Q: What does r2SCAN meta-GGA give for tetragonal Mg3YLa4 [P4/mmm, #123]?
A: The principal component of the electric field gradient at the yttrium site is 3.61 ×10²¹ V/m² and the EFG asymmetry (Y) is 0.00.

Q: What does r2SCAN meta-GGA give for orthorhombic MgCu2O4 [Cmcm, #63]?
A: The principal component of the electric field gradient at the copper site is -4.59 ×10²¹ V/m², the EFG asymmetry (Cu) is 0.19, the absolute value of the nuclear quadrupole coupling constant of copper is 24.4 MHz, the highest-frequency Cu NQR line is 12.3 MHz, the principal component of the electric field gradient at the magnesium site is 2.36 ×10²¹ V/m² and the EFG asymmetry (Mg) is 0.39.

Task: estimate the r2SCAN+U result for cubic MoFe3Sr4O12 [Im-3m, #229].
Answer: principal component of the electric field gradient at the molybdenum site -2.21 ×10²¹ V/m², EFG asymmetry (Mo) 0.00, absolute value of the nuclear quadrupole coupling constant of molybdenum 1.18 MHz and highest-frequency Mo NQR line 0.353 MHz

Task: estimate the r2SCAN meta-GGA result for TaPd8Au2 [C2/m].
Answer: principal component of the electric field gradient at the tantalum site -2.00 ×10²¹ V/m², absolute value of the nuclear quadrupole coupling constant of tantalum 153 MHz and highest-frequency Ta NQR line 32.8 MHz

Task: estimate the r2SCAN+rVV10 result for orthorhombic CoLuCsSe3 [Cmcm, #63].
Answer: principal component of the electric field gradient at the cesium site 6.66 ×10²¹ V/m², EFG asymmetry (Cs) 0.56, absolute value of the nuclear quadrupole coupling constant of cesium 0.552 MHz, highest-frequency Cs NQR line 0.115 MHz, principal component of the electric field gradient at the lutetium site 7.50 ×10²¹ V/m² and EFG asymmetry (Lu) 0.14

Task: estimate the r2SCAN+rVV10 result for monoclinic C7H6CuIN4 [C2, #5].
Answer: principal component of the electric field gradient at the iodine site -18.5 ×10²¹ V/m², EFG asymmetry (I) 0.28, absolute value of the nuclear quadrupole coupling constant of iodine 308 MHz and highest-frequency I NQR line 91.1 MHz

Q: What does r2SCAN meta-GGA give for monoclinic Pd8Mn2Nb [C2/m, #12]?
A: The principal component of the electric field gradient at the niobium site is 1.13 ×10²¹ V/m², the EFG asymmetry (Nb) is 0.68, the absolute value of the nuclear quadrupole coupling constant of niobium is 8.74 MHz, the highest-frequency Nb NQR line is 1.40 MHz, the principal component of the electric field gradient at the manganese site is -1.39 ×10²¹ V/m² and the EFG asymmetry (Mn) is 0.88.

Task: estimate the r2SCAN+rVV10 result for tetragonal BiSn2In [P4/mmm, #123].
Answer: principal component of the electric field gradient at the indium site 0.97 ×10²¹ V/m², EFG asymmetry (In) 0.00, absolute value of the nuclear quadrupole coupling constant of indium 18.1 MHz, highest-frequency In NQR line 3.02 MHz, principal component of the electric field gradient at the tin site 1.62 ×10²¹ V/m² and EFG asymmetry (Sn) 0.00

Q: What does r2SCAN+rVV10 give for gray As [R-3m, #166]?
A: The principal component of the electric field gradient at the arsenic site is -6.71 ×10²¹ V/m², the EFG asymmetry (As) is 0.00, the absolute value of the nuclear quadrupole coupling constant of arsenic is 50.5 MHz and the highest-frequency As NQR line is 25.2 MHz.
Experimentally, it has a quadrupole coupling of 45.444 MHz (for As, for ⁷⁵As, at 298 K, by nuclear quadrupole resonance, on a polycrystal) and an NQR frequency of 22.72 MHz (for As, for ⁷⁵As, at room temperature, by pulsed nuclear quadrupole resonance, on a powder).

Task: estimate the r2SCAN+rVV10 result for trigonal K3BrCl2 [P-3m1, #164].
Answer: principal component of the electric field gradient at the bromine site 1.65 ×10²¹ V/m², EFG asymmetry (Br) 0.00, absolute value of the nuclear quadrupole coupling constant of bromine 12.3 MHz, highest-frequency Br NQR line 6.17 MHz, principal component of the electric field gradient at the chlorine site -0.30 ×10²¹ V/m² and EFG asymmetry (Cl) 0.00

Q: What does r2SCAN meta-GGA give for Hf4MnRu3 [P4/mmm]?
A: The principal component of the electric field gradient at the manganese site is 1.19 ×10²¹ V/m², the EFG asymmetry (Mn) is 0.00, the absolute value of the nuclear quadrupole coupling constant of manganese is 9.51 MHz and the highest-frequency Mn NQR line is 2.85 MHz.

Task: estimate the r2SCAN meta-GGA result for monoclinic ZrSc5C4 [C2/m, #12].
Answer: principal component of the electric field gradient at the zirconium site -1.33 ×10²¹ V/m², EFG asymmetry (Zr) 0.33, absolute value of the nuclear quadrupole coupling constant of zirconium 5.64 MHz and highest-frequency Zr NQR line 1.66 MHz

Task: estimate the r2SCAN+U+rVV10 result for monoclinic MoK2Br4Cl2 [C2/m, #12].
Answer: principal component of the electric field gradient at the potassium site -0.54 ×10²¹ V/m², EFG asymmetry (K) 0.15, absolute value of the nuclear quadrupole coupling constant of potassium 0.782 MHz, highest-frequency K NQR line 0.392 MHz, principal component of the electric field gradient at the molybdenum site -13.1 ×10²¹ V/m² and EFG asymmetry (Mo) 0.56

Q: What does r2SCAN meta-GGA give for orthorhombic Na2PO2N [Cmc21, #36]?
A: The principal component of the electric field gradient at the oxygen site is 8.70 ×10²¹ V/m², the EFG asymmetry (O) is 0.09, the absolute value of the nuclear quadrupole coupling constant of oxygen is 5.39 MHz, the highest-frequency O NQR line is 1.61 MHz, the principal component of the electric field gradient at the nitrogen site is 6.00 ×10²¹ V/m² and the EFG asymmetry (N) is 0.38.

Q: What does r2SCAN+rVV10 give for monoclinic HgCs2I2Br2 [P21/m, #11]?
A: The principal component of the electric field gradient at the bromine site is 23.5 ×10²¹ V/m², the EFG asymmetry (Br) is 0.08, the absolute value of the nuclear quadrupole coupling constant of bromine is 175 MHz and the highest-frequency Br NQR line is 87.8 MHz.

Task: estimate the r2SCAN meta-GGA result for monoclinic Zn4Cu5Pd [C2/m, #12].
Answer: principal component of the electric field gradient at the palladium site -3.40 ×10²¹ V/m², EFG asymmetry (Pd) 0.07, absolute value of the nuclear quadrupole coupling constant of palladium 54.3 MHz and highest-frequency Pd NQR line 16.3 MHz

Task: estimate the r2SCAN meta-GGA result for orthorhombic Al2GaAg3 [Pmmn, #59].
Answer: principal component of the electric field gradient at the gallium site -2.74 ×10²¹ V/m², EFG asymmetry (Ga) 0.19, absolute value of the nuclear quadrupole coupling constant of gallium 11.3 MHz, highest-frequency Ga NQR line 5.69 MHz, principal component of the electric field gradient at the aluminum site -1.25 ×10²¹ V/m² and EFG asymmetry (Al) 0.35

Task: estimate the r2SCAN+rVV10 result for triclinic C12H9BrN2 [P-1, #2].
Answer: principal component of the electric field gradient at the bromine site 6.37 ×10²¹ V/m², EFG asymmetry (Br) 0.30, absolute value of the nuclear quadrupole coupling constant of bromine 47.6 MHz and highest-frequency Br NQR line 24.1 MHz

Task: estimate the r2SCAN meta-GGA result for monoclinic Ag2GeS3 [Cc, #9].
Answer: principal component of the electric field gradient at the germanium site -9.25 ×10²¹ V/m², EFG asymmetry (Ge) 0.64, absolute value of the nuclear quadrupole coupling constant of germanium 43.8 MHz and highest-frequency Ge NQR line 7.06 MHz

Q: What does r2SCAN meta-GGA give for MnNi2Al5 [I4/mmm]?
A: The principal component of the electric field gradient at the manganese site is -0.95 ×10²¹ V/m², the EFG asymmetry (Mn) is 0.00, the absolute value of the nuclear quadrupole coupling constant of manganese is 7.62 MHz, the highest-frequency Mn NQR line is 2.29 MHz, the principal component of the electric field gradient at the nickel site is 0.36 ×10²¹ V/m² and the EFG asymmetry (Ni) is 0.00.

Task: estimate the r2SCAN meta-GGA result for Ba2La3Sn4 [P21/c].
Answer: principal component of the electric field gradient at the barium site 7.60 ×10²¹ V/m², EFG asymmetry (Ba) 0.37, absolute value of the nuclear quadrupole coupling constant of barium 43.4 MHz and highest-frequency Ba NQR line 22.2 MHz

Task: estimate the r2SCAN meta-GGA result for orthorhombic Al2PtPd5 [Pbam, #55].
Answer: principal component of the electric field gradient at the aluminum site 0.13 ×10²¹ V/m², absolute value of the nuclear quadrupole coupling constant of aluminum 0.466 MHz and highest-frequency Al NQR line 0.140 MHz

Task: estimate the r2SCAN+rVV10 result for GeSeCl2 [Pnna].
Answer: principal component of the electric field gradient at the chlorine site 24.8 ×10²¹ V/m², EFG asymmetry (Cl) 0.07, absolute value of the nuclear quadrupole coupling constant of chlorine 49.0 MHz and highest-frequency Cl NQR line 24.5 MHz

Task: estimate the r2SCAN meta-GGA result for tetragonal Pt4Pd3Ti [I4/mmm, #139].
Answer: principal component of the electric field gradient at the titanium site -1.46 ×10²¹ V/m², EFG asymmetry (Ti) 0.00, absolute value of the nuclear quadrupole coupling constant of titanium 8.69 MHz and highest-frequency Ti NQR line 1.86 MHz

Task: estimate the r2SCAN meta-GGA result for monoclinic Ag2Ba8Si [Cm, #8].
Answer: principal component of the electric field gradient at the silver site -7.42 ×10²¹ V/m², EFG asymmetry (Ag) 0.65, principal component of the electric field gradient at the silicon site 0.94 ×10²¹ V/m² and EFG asymmetry (Si) 0.52

Q: What does r2SCAN meta-GGA give for cubic Sn2K2O3?
A: The principal component of the electric field gradient at the potassium site is 0.27 ×10²¹ V/m², the EFG asymmetry (K) is 0.00, the absolute value of the nuclear quadrupole coupling constant of potassium is 0.395 MHz, the highest-frequency K NQR line is 0.198 MHz, the principal component of the electric field gradient at the tin site is -21.8 ×10²¹ V/m² and the EFG asymmetry (Sn) is 0.00.

Task: estimate the r2SCAN+U result for triclinic NbFe2MgO6 [P1, #1].
Answer: principal component of the electric field gradient at the magnesium site -0.57 ×10²¹ V/m², EFG asymmetry (Mg) 0.86, absolute value of the nuclear quadrupole coupling constant of magnesium 2.72 MHz, highest-frequency Mg NQR line 0.737 MHz, principal component of the electric field gradient at the niobium site 5.69 ×10²¹ V/m² and EFG asymmetry (Nb) 0.11

Q: What does r2SCAN meta-GGA give for Ca2Mg3In [R-3m]?
A: The principal component of the electric field gradient at the calcium site is -0.94 ×10²¹ V/m², the EFG asymmetry (Ca) is 0.00, the absolute value of the nuclear quadrupole coupling constant of calcium is 0.928 MHz, the highest-frequency Ca NQR line is 0.199 MHz, the principal component of the electric field gradient at the magnesium site is -0.31 ×10²¹ V/m² and the EFG asymmetry (Mg) is 0.23.

Q: What does r2SCAN meta-GGA give for trigonal Al2Sr3SbO9 [P-3m1, #164]?
A: The principal component of the electric field gradient at the aluminum site is 0.06 ×10²¹ V/m², the EFG asymmetry (Al) is 0.00, the absolute value of the nuclear quadrupole coupling constant of aluminum is 0.222 MHz, the highest-frequency Al NQR line is 0.067 MHz, the principal component of the electric field gradient at the antimony site is -0.62 ×10²¹ V/m² and the EFG asymmetry (Sb) is 0.00.

Q: What does r2SCAN+rVV10 give for hexagonal GdLaH2I4 [P-6m2, #187]?
A: The principal component of the electric field gradient at the lanthanum site is 5.77 ×10²¹ V/m², the EFG asymmetry (La) is 0.00, the absolute value of the nuclear quadrupole coupling constant of lanthanum is 28.7 MHz, the highest-frequency La NQR line is 6.16 MHz, the principal component of the electric field gradient at the gadolinium site is 5.94 ×10²¹ V/m² and the EFG asymmetry (Gd) is 0.00.

Q: What does r2SCAN+rVV10 give for monoclinic Sb2AsS4Cl [C2/m, #12]?
A: The principal component of the electric field gradient at the arsenic site is -1.88 ×10²¹ V/m², the EFG asymmetry (As) is 0.52, the absolute value of the nuclear quadrupole coupling constant of arsenic is 14.1 MHz, the highest-frequency As NQR line is 7.36 MHz, the principal component of the electric field gradient at the chlorine site is -5.17 ×10²¹ V/m² and the EFG asymmetry (Cl) is 0.78.

Task: estimate the r2SCAN meta-GGA result for orthorhombic IrRhNiV [Pmmm, #47].
Answer: principal component of the electric field gradient at the vanadium site -1.51 ×10²¹ V/m², EFG asymmetry (V) 0.82, absolute value of the nuclear quadrupole coupling constant of vanadium 1.90 MHz, highest-frequency V NQR line 0.377 MHz and principal component of the electric field gradient at the nickel site -0.87 ×10²¹ V/m²